DFT results

Crystal  Space group  System  Theory  Calculated E$_{g}$ (direct) [eV]  lab value
Ca2AlBiO6  Fm-3m  at 6 GPa  HSE06@PBE  2.796  -
BaAlGeH  P3m1  -  GGA-PBEsol  1.177  -
zincblende AlP  F$\bar{4}$3m, No. 216  (110) biaxial strain, ε = +0.8%  GGA-PBE  3.083  unstrained AlP (F-43m): smallest direct gap = 3.6 eV (298 K, at zone centre)
CsO$_{3}$Cl  R3m, No. 160  lattice fixed to that of RbO$_{3}$Cl  GGA-PBEsol  4.952  -
KF  Fm-3m  +3% biaxial strain in the (001) plane  WC  5.995  unstrained KF (rocksalt, Fm-3m): band gap = 10.7 eV
TiSiO$_{4}$  F$\bar{4}$3m, No. 216  -  r2SCAN meta-GGA  4.767  -
AgCl  P6$_{3}$mc, No. 186  -  RPBE+D3  1.409  AgCl (Fm-3m): smallest direct gap = 5.15 eV (single crystal, direct transition at zone centre)
rocksalt RbBr  -  pressurized to 3 GPa  GW (G0W0@PBE)  7.102  RbBr (Fm-3m) at ambient pressure: band gap = 7.2 eV
AlBAs$_{2}$  P$\bar{4}$m2, No. 115  pressurized to 6 GPa  LDA (VWN)  0.498  -
GaAl2N3  P3m1  +2% biaxial strain in the (11-20) plane, other dimensions held  GGA-PBE  2.621  GaAl2N3 (alloy, P63mc): band gap = 4.87 eV (film, optical transmittance and reflectance)
HfSSe  -  sheet  GGA-PBEsol  1.533  -
Ruddlesden–Popper TiLaKO$_{4}$(100) surface  -  thickness t = 5.7 Å  HSE06 hybrid DFT  4.036  bulk TiLaKO4 (P4/nmm): band gap = 4.09 eV (powder)
ordered Sn$_{0.5}$Si$_{0.5}$O$_{2}$  Cmmm, No. 65  (001) biaxial strain, ε = +1.6%  HSE06 hybrid DFT  3.472  -
MoS2  -  sheet, two layers, turned 180°, S over Mo  HSE06 hybrid DFT  2.364  -
GaSrSiH  P3m1, No. 156  (0001) biaxial strain, ε = -2%  r²SCAN+D3(BJ)  1.672  -
N-phase NbNaO$_{3}$(11$\bar{2}$0) surface  -  thickness t = 5.5 Å  r2SCAN meta-GGA  3.857  bulk NbNaO3 (Pbcm): smallest direct gap = 4.45 eV (295 K, spectroscopic ellipsometry)
B3 ZnO  -  (001) biaxial strain, ε = +0.75%  SCAN  1.018  unstrained ZnO (zinc blende, F-43m): band gap = 3.27 eV
Cu$_{3}$TeS$_{3}$Cl  R3m, No. 160  -  LAK  1.150  -
GaYN$_{2}$  P3m1, No. 156  -  HSE06 hybrid DFT  2.356  -
CdI2-type HfS$_{2}$  -  sheet, 2-layer-thick film  GGA-PBEsol  1.922  -
antifluorite Na$_{2}$Te  -  ε = +1.6% along [110], all other strain components zero  GW (G0W0@PBE)  3.435  -
InNaS$_{2}$  I$\bar{4}$2d, No. 122  -  HSE06@PBE  2.979  -
Mg3NF3  Pm-3m  -1.2% biaxial strain in the (111) plane  GW (G0W0@PBE)  6.618  -
ordered Ge$_{0.5}$Si$_{0.5}$O$_{2}$  I$\bar{4}$, No. 82  (110) biaxial strain, ε = -1.2%  PBE0@PBE  7.691  -